a learned potential, harmonic, on a structure that the potential relaxed and DFT didn't run on HfIrSi (P-62m) finished: wavenumber of the lowest-lying q = 0 optical phonon computed with an ML potential (negative for an unstable mode) = 62 1/cm, MLIP highest zone-center phonon frequency without the non-analytical correction = 404 1/cm, lowest vibrational wavenumber among modes that double the unit cell (machine-learned force field, negative when imaginary) = 52 1/cm, most negative phonon frequency (MLIP, 0 if no imaginary modes) = 0 1/cm, upper limit of the phonon spectrum predicted by an ML potential = 422 1/cm, ⟨ωph⟩ (ML potential) = 204 1/cm
r2SCAN meta-GGA run on TaCo2Al (P4/mmm) finished: wavenumber of the lowest-lying optical phonon at the Brillouin zone centre (negative if imaginary) = 146.0 1/cm
r2SCAN meta-GGA run on joegoldsteinite (MnCr2S4) finished: maximum local magnetic moment = 4.14 μB, net magnetization = 0.54 T, energy of the lowest non-ferromagnetic order relative to the ferromagnetic state = -5 meV per magnetic atom; vs experiment: ordered moment = 4.7 μB (for Mn, at 4.2 K, by neutron diffraction), saturation moment per atom = 0.181 μB (spinel, 4.2 K, at 10 kOe)
DFT (PBE) run on Ga-I finished: cell volume per atom = 20.3 Å³/atom; vs experiment: volume = 19.59 Å³/atom (diffraction)
PET-OMAD-S (machine-learned potential) run on L12 Pt3Sn (Pm-3m), at 6 GPa finished: polycrystalline longitudinal elastic wave velocity vl = 4.156 km s⁻¹, isotropic aggregate VS = 1.937 km s⁻¹, θD from elastic constants = 259.9 K
DFT (PBE) run on NbTc (Pm-3m), (211) surface finished: surface formation energy = 2.85 J/m²
r2SCAN meta-GGA run on ZrNiBe2 (Cmcm) finished: mass per unit volume = 5.64 g cm⁻³, E_compound − E_competing phases = 81 meV atom⁻¹, E_coh = 4.78 eV per atom, density of states at the Fermi level = 0.62 per eV per atom
vdW-DF-cx run on CoCl2 (C2/m) finished: largest local magnetic moment (spin contribution) = 2.472 μB; vs experiment: CoCl2 (R-3m): ordered moment = 3 μB (for Co, by neutron diffraction)